DFT results

hexagonal RbKNaP (P63mc, hexagonal); r2SCAN meta-GGA; average electron effective mass 0.17 mₑ
tetragonal K2Li2Zn3S5(001) surface (I-4, tetragonal); r2SCAN meta-GGA; E_surf 0.28 J/m^2
α-Na2S2; r2SCAN meta-GGA; largest component of the Pockels tensor 0.14 pm/V; maximum electro-optic figure of merit n³r 0.69 pm/V; maximum electro-optic figure of merit n³r/ε (ε along the field) 0.13 pm/V
Ag3SnTe3 (R-3); r2SCAN+rVV10; mean Bader basin volume V_Bader of Ag 21.2 Å³; mean Bader basin volume V_Bader of Sn 23.0 Å³; mean Bader basin volume V_Bader of Te 34.0 Å³
monoclinic YCuGe3 (P2/m, monoclinic); r2SCAN meta-GGA; electron occupation of the 4d subshell per yttrium atom 2.2; yttrium 4d band centre (filled states only, Fermi level at zero) -2.97 eV; electron occupation of the 3d subshell per copper atom 9.7; copper 3d band centre (filled states only, Fermi level at zero) -4.23 eV; electron occupation of the 4s subshell per germanium atom 1.4; germanium 4s band centre (filled states only, Fermi level at zero) -9.21 eV
monoclinic Ba4Ca2SnGeTe8 (C2/m, monoclinic), +1.5% [001]/[010] shear strain; DFT (PBEsol); E_strain 1.038 meV atom⁻¹; σ_shear 0.622 GPa
rhombohedral Ga3Al4P6Bi (R3m, rhombohedral); DFT (PBEsol) (remark: without LO-TO splitting); maximum zone-center phonon frequency (no LO-TO splitting) 446 cm⁻¹
Ba2SnF8 (C2/m), (110) surface, ending in F over Ba; r2SCAN meta-GGA; Δz of surface F (positive away from the slab center) 0.08 Å
monoclinic Na2YIrO6 (P21/c, monoclinic); HSE06 hybrid DFT; maximum magnitude of the atomic-sphere moment μ(Ir) 0.78 μ_B; maximum magnitude of the atomic-sphere moment μ(O) 0.23 μ_B
orthorhombic InSbS3 (Cmc21, orthorhombic), +2.4% uniaxial strain parallel to [010]; PET-OMat-S+D3(BJ) (machine-learned potential) (remark: without LO-TO splitting); maximum zone-center phonon frequency (no LO-TO splitting) 315 cm⁻¹
trigonal EuAl2Si2 (P-3m1, trigonal); r2SCAN meta-GGA; magnetic moment 1.38 μ_B/atom; vs experiment: saturation moment per atom = 1.4 μB (single crystal, in a saturating field, 2 K, SQUID magnetisation)
monoclinic Hf3ZrIr4Sn4 (Pm, monoclinic); DFT-LDA (remark: doubtful: it includes the strain energy of another functional's geometry); formation energy from the elements -0.54 eV atom⁻¹
cubic NaYRuH6 (F-43m, cubic), H-site vacancy; HSE06 hybrid DFT; (+/0) donor level above the valence band 1.89 eV; (+/0) donor level below the conduction band 2.06 eV; (0/-) acceptor level above the valence band 3.26 eV; (0/-) acceptor level below the conduction band 0.68 eV
triclinic ZnIn2Se3S (P1, triclinic); r2SCAN+rVV10; electron occupation of the 3d subshell per zinc atom 10; DOS-weighted average of E − E_VBM over occupied Zn 3d states -6.28 eV; electron occupation of the 5s subshell per indium atom 1.0; DOS-weighted average of E − E_VBM over occupied In 5s states -5.99 eV; electron occupation of the 5p subshell per indium atom 1.6; electron occupation of the 4p subshell per selenium atom 4.7
orthorhombic SrCo(AsO4)(OH) (P212121, orthorhombic); r2SCAN+U; energy offset ΔE to the next same-spin valence band 0.00 eV
orthorhombic-I ZrO2; HSE06 hybrid DFT; calculated energy gap 5.38 eV; vs experiment: ZrO2 (P21/c): band gap = 5.5 eV
tetragonal Ca2LaN (P4/nmm, tetragonal); r2SCAN+rVV10; magnetic moment 0.13 μ_B/atom
LiPtTeO6 (P-31c); r2SCAN meta-GGA; magnetic moment 0.11 μ_B/atom
monoclinic RbSrPO4 (P21/m, monoclinic); r2SCAN meta-GGA; atomic volume 17.2 Å³/atom
Rb4Y3NpS8 (R-3m); r2SCAN+rVV10; electron eff. mass (ab plane) 0.52 mₑ; electron mass parallel to the c-axis 0.74 mₑ
triclinic CaAlGa3O7 (P1, triclinic), +2% strain along the [010] axis, no transverse cell relaxation; HSE06 hybrid DFT; lowest Γ-point phonon frequency excluding acoustic modes (imaginary reported as negative) 92.19 cm⁻¹
triclinic Ga3Sb3Te4Se2 (P-1, triclinic); PET-OMAD-S (machine-learned potential); lowest Γ-point phonon frequency excluding acoustic modes (imaginary reported as negative) 30.32 cm⁻¹
trigonal InAl3SbAs3 (P3m1, trigonal); MS-B86bl; directional harmonic mean hole mass ⟨1/mh*⟩⁻¹ 0.227 mₑ
LiNbO3-type ZnGeO3 (R3c, rhombohedral); HSE06 hybrid DFT; magnetic moment 0.00 μ_B/atom
In0.8Ti0.2O1.6 in contact with GaN; dielectric-dependent PBE0 (remark: a learned potential made the glass); calculated insulator band gap 3.169 eV
orthorhombic C5H9ErN2O8 (C2221, orthorhombic); r2SCAN+rVV10; formation energy from the elements -1.10 eV atom⁻¹
tetragonal WOBr4 (I4, tetragonal); r2SCAN+rVV10; bulk modulus B 18 GPa
K2Pb3Cl8 (C2/m); r2SCAN+rVV10; energy above the hull (EAH) 71 meV atom⁻¹; cohesive energy 3.33 eV atom⁻¹; density 3.68 g cm⁻³; SOC-corrected formation energy -1.592 eV atom⁻¹
trigonal ZrMo2Se4Te2 (P3m1, trigonal); rev-vdW-DF2; atomic volume 23.0 Å³/atom
Nd3B2N3 (Cmmm); r2SCAN with the coupling to phonons; r2SCAN Sommerfeld coefficient 7.57 mJ/(mol K²)
tetragonal Ti2Ni2Cu2InAl (P-4m2, tetragonal); r2SCAN meta-GGA; intrinsic resistivity at 300 K 35.4 μΩ-cm
BaLaCuO4 (Fmm2); r2SCAN meta-GGA; atomic volume 14.0 Å³/atom